DFT results

At the r²SCAN level, Sc$_5$Rh$_4$Al intermetallic (P4/mmm, #123) shows a volume of 17.1 Å³/atom.
At the PET-OMat-S+D3(BJ) (machine-learned potential) level, Sr$_5$Se$_4$Te (Immm, #71) shows a volume of 31.3 Å³/atom.
At the r2SCAN+rVV10 level, NH$_8$LiP$_2$O$_8$ (P2$_1$/c, #14) shows a volume of 8.8 Å³/atom.
At the r²SCAN level, U4Zr4P7 (R3m) shows a volume of 21.4 Å³/atom.
At the r²SCAN level, hexagonal tungsten disilicide shows a volume of 13.3 Å³/atom. Measurements on WSi2 (I4/mmm) find a volume of 13.48 Å³/atom (diffraction).
According to r2SCAN+U, the rubidium manganese aluminum oxide RbMn$_3$AlO$_8$ (Cm, #8) has a volume of 10.6 Å³/atom.
According to PBEsol, Nb5Co (P4/mmm) has a volume of 16.3 Å³/atom.
At the r2SCANh level, the cadmium mercury zinc telluride CdHg$_3$Zn$_4$Te$_8$ (P3m1, #156) shows a volume of 31.7 Å³/atom.
At the SevenNet-l3i5 (machine-learned potential) level, TiCoSn intermetallic (Pnma, #62) shows a volume of 16.8 Å³/atom. Experiment gives TiCoSn (F-43m) a volume of 17.97 Å³/atom (diffraction).
At the r2SCAN+U level, the bismuth nickel oxide Bi$_2$NiO$_6$ (Pnnm, #58) shows a volume of 13.2 Å³/atom.
At the PBEsol level, SnO2 (Cc) shows a volume of 22.2 Å³/atom. Experimentally, SnO2 (P42/mnm) has a volume of 11.91 Å³/atom (diffraction).
At the r²SCAN level, Mn$_2$Y$_2$O$_3$Se$_2$ (I4/mmm, #139) shows a volume of 16.6 Å³/atom.